CsCdUBr6 (space group P312, #149); HSE06; computed E_gap 2.19 eV
BeCd2SSe2 (space group Imm2, #44); CAM-B3LYP; computed E_gap 4.78 eV
fluorite-type SrCl2; HSE06+D3; computed E_gap 6.64 eV; vs observed: band gap 7.5 eV
MoWCo4Ni2 (space group Cmmm, #65), (010) biaxial strain, ε = -2.4%; r²SCAN+rVV10; computed E_gap 0.00 eV
ErRu2Si2 (space group I4/mmm); r²SCAN (remark: 4f levels left out); computed E_gap 0.00 eV
sarcopside-type Ni3(PO4)2 (space group P21/c); HSE06; computed E_gap 5.15 eV; vs observed: band gap 4.74 eV (powder, diffuse reflectance)
Nd2PtAl3 (space group R-3m, #166); r²SCAN (remark: 4f levels left out); computed E_gap 0.00 eV
TmOI (space group P4/nmm, #129); r²SCAN+rVV10 (remark: 4f levels left out); computed E_gap 3.71 eV
Na4Y2ScInS8 (space group C2/m, #12); B1WC; computed E_gap 2.17 eV
C8H15N5O8 (space group P-1, #2); r²SCAN+rVV10; computed E_gap 3.48 eV
MgZnSe2 (space group P-4m2), +2.25% shear strain between [100] and [001]; PBEsol+D3(BJ); computed E_gap 1.95 eV
BaNi(SeO3)2 (space group C2/c, #15); HSE06; computed E_gap 3.50 eV